Calculated properties

HoAgSn (P63mc, #186), conduction electrons / r2SCAN+SOC (remark: The undoped crystal's own electrons and holes change the coefficient by 10 μV/K or more up to 10²¹ per cm³ at 300 K, up to 10²¹ at 600 K and up to 10²¹ at 900 K, and the second set's often at heavier doping and lower temperature too. Those values hang on the overlap, and on giving electrons and holes the same relaxation time. r2SCAN can close a real gap. In the DFT code and without spin-orbit coupling, HSE06 gives these bands no gap) / S (300 K, doping 1e+18 cm⁻³): -14 μV/K / S (300 K, doping 1e+19 cm⁻³): -14 μV/K / S (300 K, doping 1e+20 cm⁻³): -14 μV/K / S (300 K, doping 1e+21 cm⁻³): -13 μV/K
Cu(OH)F (copper hydroxide fluoride) (P21/c, #14) / r2SCAN+rVV10 and HSE06 / ion-clamped dielectric constant: 2.75 / vibrational part of the static dielectric constant: 3.26 / refractive index (RI): 1.66 / n_max − n_min: 0.101 / sub-bandgap reflectance: 0.061 / optical polarizability: 3.39 Å³ per formula unit
LaAlO3 (lanthanum aluminum oxide) (Cmcm, #63) / r2SCAN shifted to the HSE06 gap / n(0): 1.79 / ion-clamped dielectric constant: 3.19 / optical constant n at 589 nm: 1.81 / long-wavelength Δn: 0.009 / Δn(589 nm): 0.010 / Abbe value: 49; vs experiment: LaAlO3 (R-3c): refractive index 2 (at 1240 nm, spectroscopic ellipsometry); LaAlO3 (phase not stated): electronic permittivity 4
RaBiBS4 (C2/m) / r2SCAN+rVV10 / mean Bader charge on radium atoms: 1.57 e / mean Bader charge on bismuth atoms: 1.29 e / mean Bader charge on boron atoms: 1.80 e / mean Bader charge on sulfur atoms: -1.17 e
TaVO5 (Pnma), electrons / HSE06+SOC / S (600 K, doping 1e+18 cm⁻³): -563 μV/K / S (600 K, doping 1e+19 cm⁻³): -366 μV/K / S (600 K, doping 1e+20 cm⁻³): -188 μV/K / S (600 K, doping 1e+21 cm⁻³): -60 μV/K
YMnB (P4/nmm, #129) / r2SCAN+rVV10 / logarithmic volume derivative of the magnetic moment: 0.73 / modulus of hydrostatic compression: 79.3 GPa
C8H5ClAs4 (P-1, #2) / r2SCAN+D4 / directional harmonic mean hole mass ⟨1/m_h*⟩⁻¹: 2.396 m_0
WC-type molybdenum mononitride, [1-100]–[11-20] shear strain: +2.25% / DFT (LDA) / lowest q = 0 optical phonon frequency ν_opt (minus sign if imaginary): 513.3 cm-1
CuGeON (Pmc21, #26) / DFT-r2SCAN / band gap pressure coefficient: 26.3 meV/GPa / calculated band-gap deformation potential dE_g/d ln V: -1.94 eV / modulus of hydrostatic compression: 73.6 GPa
GdMgCuAs2 (P3m1) / DFT-r2SCAN / V_zz(Gd): 0.91 ×10²¹ V/m² / gadolinium electric field gradient (EFG) asymmetry parameter: 0.09 / absolute value of eQV_zz/h at the gadolinium nucleus: 27.8 MHz / highest Gd NQR frequency: 13.9 MHz / V_zz(Mg): -0.39 ×10²¹ V/m² / magnesium electric field gradient (EFG) asymmetry parameter: 0.00
α-Al(111) on cubic ScPt3(111) / r2SCAN+rVV10 / work of separation: 4.30 J/m^2 / d_min (film–substrate): 2.56 angstrom / contact potential difference V_CPD: -0.820 eV
ordered Cd0.75Zn0.25S0.75Te0.25 (Pm, #6), +1% (010) biaxial strain / DFT-HSE06 / lowest q = 0 optical phonon frequency ν_opt (minus sign if imaginary): 45.58 cm-1